{"compound": "hcp Sc", "method": "optB88-vdW", "mean Fermi velocity ⟨v_F⟩ [10⁵ m/s]": 2.326}
{"compound": "B2 MgPd", "system": "+2% biaxial strain in the (001) plane", "method": "RPBE", "remark": "doubtful", "mean Fermi velocity ⟨v_F⟩ [10⁵ m/s]": 7.238, "elastic strain energy [meV atom⁻¹]": -3.399}
{"compound": "TiZrN2", "space_group": "P-6m2", "method": "WC", "remark": "doubtful", "mean Fermi velocity ⟨v_F⟩ [10⁵ m/s]": 4.270}
{"compound": "RhIn3", "space_group": "Pm-3m", "method": "optB88-vdW", "mean Fermi velocity ⟨v_F⟩ [10⁵ m/s]": 4.779}
{"compound": "L10 NiCu", "space_group": "P4/mmm", "method": "DFT (PBE)", "mean Fermi velocity ⟨v_F⟩ [10⁵ m/s]": 2.799, "free-carrier plasma energy averaged over all directions [eV]": 5.646, "bare in-plane plasma frequency ω_p,ab [eV]": 5.908, "Drude plasma energy ħω_p along the c axis [eV]": 5.083, "directionally averaged resistivity–mean free path product [10⁻¹⁶ Ω m²]": 6.859, "basal-plane resistivity scaling figure of merit (ρ_0λ) [10⁻¹⁶ Ω m²]": 6.060}
{"compound": "L12 YPt3", "method": "DFT (PBEsol)", "mean Fermi velocity ⟨v_F⟩ [10⁵ m/s]": 4.041, "polycrystalline shear modulus in the Voigt-Reuss-Hill approximation [GPa]": 87.10, "isotropic Young's modulus in the Voigt–Reuss–Hill (VRH) scheme [GPa]": 227.6, "second-order elastic constant C11 [GPa]": 282.6, "second-order elastic constant C12 [GPa]": 152.4, "second-order elastic constant C44 [GPa]": 105.9}
{"compound": "CuAl2", "space_group": "P-3m1", "system": "on the lattice of NiAl2", "method": "DFT (PBE)", "remark": "doubtful", "mean Fermi velocity ⟨v_F⟩ [10⁵ m/s]": 9.360}
{"compound": "RuSi", "space_group": "P63/mmc", "method": "r2SCAN meta-GGA", "remark": "doubtful", "mean Fermi velocity ⟨v_F⟩ [10⁵ m/s]": 2.436}
{"compound": "NiCuAl2", "space_group": "R3m", "method": "DFT-LDA", "remark": "doubtful", "mean Fermi velocity ⟨v_F⟩ [10⁵ m/s]": 5.228}
{"compound": "L12 Ni3Ge", "space_group": "Pm-3m", "method": "DFT (PBEsol)", "mean Fermi velocity ⟨v_F⟩ [10⁵ m/s]": 1.442, "polycrystalline shear modulus in the Voigt-Reuss-Hill approximation [GPa]": 98.54, "isotropic Young's modulus in the Voigt–Reuss–Hill (VRH) scheme [GPa]": 256.8, "second-order elastic constant C11 [GPa]": 313.8, "second-order elastic constant C12 [GPa]": 169.2, "second-order elastic constant C44 [GPa]": 121.2, "measured": "C11 = 263 GPa (single crystal), C12 = 143 GPa (single crystal), C44 = 103 GPa (L12)"}
{"compound": "hcp La", "space_group": "P63/mmc", "method": "DFT (PBEsol)", "remark": "doubtful", "mean Fermi velocity ⟨v_F⟩ [10⁵ m/s]": 3.359}
{"compound": "ZrTe", "space_group": "P-6m2", "system": "+1.2% uniaxial strain along [0001]", "method": "DFT (PBE)", "mean Fermi velocity ⟨v_F⟩ [10⁵ m/s]": 2.643, "elastic strain energy [meV atom⁻¹]": 1.144, "uniaxial stress (tension positive) [GPa]": 1.398}
{"compound": "B2 IrAl", "system": "-1% biaxial strain in the (001) plane", "method": "r2SCAN meta-GGA", "remark": "doubtful", "mean Fermi velocity ⟨v_F⟩ [10⁵ m/s]": 3.753}
{"compound": "L12 TiPd3", "space_group": "Pm-3m", "method": "DFT (PBE)", "mean Fermi velocity ⟨v_F⟩ [10⁵ m/s]": 2.399}
{"compound": "B11 TiAg", "space_group": "P4/nmm", "system": "+3% biaxial strain in the (001) plane, other dimensions held", "method": "PBE+rVV10L", "remark": "doubtful", "mean Fermi velocity ⟨v_F⟩ [10⁵ m/s]": 2.815, "elastic strain energy [meV atom⁻¹]": 21.59}
{"compound": "Au2CuIn", "space_group": "P3m1", "method": "WC", "mean Fermi velocity ⟨v_F⟩ [10⁵ m/s]": 9.687}